Computed values

[r²SCAN] Na2SrGdF8 (No. 119): ρλ product along the least favorable axis = 127 ×10⁻¹⁶ Ω m², charge-current spin polarization P_j = 100 %
[SOGGA] double perovskite Ba2LuRuO6, input structure in space group P-1 (remark: not the ground state; doubtful: differences from other cells or methods may come from unequal k-meshes, smearings or other settings): maximum site-projected spin moment = 1.828 μB [experiment: ordered moment 2.06 μB (powder, for Ru, neutron diffraction)]
[r²SCAN] MgPaPuO6 (No. 163): Pu-site μ_spin magnitude (incl. SOC) = 2.54 μB, net μ_spin (SOC) = 2.83 μB per formula unit
[r2SCAN+rVV10 with HSE06 band edges] tetragonal ZrAl3(001) contact to orthorhombic LaInO3(001) (remark: this method failed a lab check: a barrier's change between two metals on one substrate): n-SBH = 0.67 eV, p-SBH = 3.68 eV
[r²SCAN] CaAlSiN3 (No. 4) (remark: signs depend on the cell's orientation): piezoelectric coefficient d34 = 6.5 pC/N, piezoelectric coefficient d36 = 1.0 pC/N
[r2SCAN+U] Sr3Fe3SbSi2O14 (No. 150): Curie–Weiss temperature = -95 K
[r2SCAN+rVV10] KPb2YBr8 (No. 10): occupation n_4p per Br atom = 5.5, occupied Br 4p band center relative to the valence band maximum = -1.53 eV
[r2SCAN + SOC] SrMg2WN4 (No. 31), holes: max. power factor/τ (T = 300 K) = 21 ×10¹⁰ W/(m K² s), max. power factor/τ (T = 600 K) = 38 ×10¹⁰ W/(m K² s), max. power factor/τ (T = 900 K) = 42 ×10¹⁰ W/(m K² s)